Computed values

Compound  Space group  Case  experiment  Method  Remark  Result
Ni4NaP3  P4/mmm, tetragonal  -  -  r²SCAN  -  G-modulus 68 GPa; elastic modulus 177 GPa
Al4ErLa  F-43m, cubic  -  -  r²SCAN  4f moments left out  magnetic moment 0.00 μB/atom
matlockite-type BaClF  -  -  -  r²SCAN  -  magnetic moment 0.00 μB/atom
Bi2Ba5O9Cl2  R32, rhombohedral  -  -  r²SCAN  -  VB-edge O(p) orbital fraction 95 %
ZnMgSe2  R3m, rhombohedral  -  -  PBE  without LO-TO splitting  highest phonon wavenumber at q = 0 (without LO–TO splitting) 281 cm^-1
Li5Ca9B7O21F2  P1, triclinic  -  -  r²SCAN  -  high-frequency dielectric constant ε∞ (r2SCAN) 2.73
RhSbTe  P213, cubic  -  -  r²SCAN  -  formation energy per atom -0.56 eV atom⁻¹
NiVSi  F-43m, cubic  (110) surface, film thickness 7.7 Å  -  PBEsol  -  largest single-site spin moment (m_max) 0.001 Bohr magnetons; density of states within about 0.2 eV of the Fermi energy 0.571 states/eV per atom
SrAl6Si4  R-3c  -  -  r²SCAN  -  formation energy per atom 0.12 eV atom⁻¹
antiperovskite MgCNi3  -  -  -  PET-OMAD-S (machine-learned potential)  without LO-TO splitting  highest phonon wavenumber at q = 0 (without LO–TO splitting) 619 cm^-1
WMoS2Se2  Cm  +3.6% uniaxial strain along [001], other dimensions held  -  PBE+D3(BJ)  -  average distance from each atom to its closest neighbor 2.455 angstrom; shortest W–X distance (X in the first shell) 2.412 angstrom; maximum distance from W to its first-shell neighbors 2.555 angstrom
Ga3PAs2  Imm2, orthorhombic  (100) surface, film thickness 7.9 Å  -  PBEsol  -  surface electron affinity (EA) 4.11 eV
tetragonal WCaO4  -  -  shear modulus 37.41 GPa (tetragonal, 293 K, Hill average of single-crystal elastic constants), Young's modulus 96 GPa, C11 143 GPa (single crystal, 293 K), C12 55.4 GPa (single crystal, 293 K), C13 56.2 GPa (at 300 K), C33 125 GPa (scheelite, single crystal, 298 K)  PBEsol  -  G_VRH 28.52 GPa; E_VRH 76.61 GPa; stiffness matrix element C11 142.6 GPa; stiffness matrix element C12 70.54 GPa; stiffness matrix element C13 45.92 GPa; stiffness matrix element C33 128.8 GPa
AlBN2  P-4m2  +3% shear strain between [001] and [100]  -  GW (G₀W₀@PBE)  -  calculated minimum direct band gap 4.569 eV
Sb2SiO5  C2/c, monoclinic  -  -  r2SCAN+rVV10  -  volume 13.7 Å³ per atom
KV(SO4)2  R-3  -  -  r2SCAN+U fit to orders  -  spin-wave bandwidth from exchange constants fitted to magnetic orderings 2 meV; Curie-Weiss temperature from energy mapping 4 K
AlGaP2  P3m1, trigonal  +2% strain along the [0001] axis, no transverse cell relaxation  -  PBE  -  elastic strain energy 4.386 meV per atom; uniaxial stress (tension positive) 3.293 GPa
Ga8P5As3  Pm, monoclinic  +1.5% (100) biaxial strain  -  revPBE  -  elastic strain energy 4.606 meV per atom; average in-plane normal stress (+ tensile, − compressive) 2.160 GPa
AuRhCsAs  P4/nmm, tetragonal  -  -  r²SCAN  -  ρ 7.95 g/cm^3; cohesive energy of the solid 3.64 eV atom⁻¹; density of states at the Fermi energy 0.273 per eV per atom
SnPbO3  P-31c, trigonal  -  SnPbO3 (Fd-3m): band gap 2.8 eV (powder, UV-vis diffuse reflectance)  HSE06  -  calculated smallest valence-to-conduction band separation at the same k-point 4.23 eV
SnGd2O2Cl4  P4mm, tetragonal  -  -  r2SCAN+rVV10  -  volume 22.0 Å³ per atom
Li4Mg2GaAl  P-4m2  -  -  PBEsol, quasi-harmonic to first order  -  mean linear thermal expansivity at room temperature calculated with the PBEsol functional 27.1 ppm/°C; GGA-PBEsol mean Grüneisen coefficient at room temperature 1.31
MnBr2  P-1, triclinic  -  MnBr2 (P-3m1): band gap 5.1 eV (film, 2 layers, 1.7 K, scanning tunnelling spectroscopy)  r2SCAN+rVV10  -  calculated band gap 2.69 eV
ScCuO2  R-3m, rhombohedral  -  ScCuO2 (P63/mmc): volume 12.79 Å³/atom (250 K, diffraction)  LDA  -  volume 10.1 Å³ per atom
LiTlI2  I4/mcm  -  -  LDA  -  magnetic moment 0.00 μB/atom
Ce-doped {Lu9Y3}[Al8](Al12)O48  -  -  -  VASP (LDA)  -  host lattice constant 11.772 angstrom; optical emission energy 2.466 eV
fcc La  Fm-3m, cubic  +2% equibiaxial strain in (001), other strain components zero  -  PBEsol  -  bulk resistivity × MFP, basal plane 7.236 10⁻¹⁶ Ω m²; (ρλ)_c 7.358 10⁻¹⁶ Ω m²; average in-plane normal stress (+ tensile, − compressive) 1.192 GPa
W3TiCN3  P3m1, trigonal  -  -  PET-OMat-S (machine-learned potential)  -  incompressibility 327 GPa
CsAgS3  C2/c  -  -  r2SCAN+rVV10  -  ρ 4.12 g/cm^3; cohesive energy of the solid 3.19 eV atom⁻¹
Sn7Au3Rh4Hf6  R3, rhombohedral  -  -  r²SCAN  -  formation energy per atom -0.61 eV atom⁻¹
Ni2NbAl  Fm-3m  -  -  r²SCAN  -  ρ 7.49 g/cm^3; cohesive energy of the solid 5.28 eV atom⁻¹; density of states at the Fermi energy 0.54 per eV per atom
WSiC2  P-4m2, tetragonal  -  -  MACE-MPA-0 (machine-learned potential)  -  incompressibility 199 GPa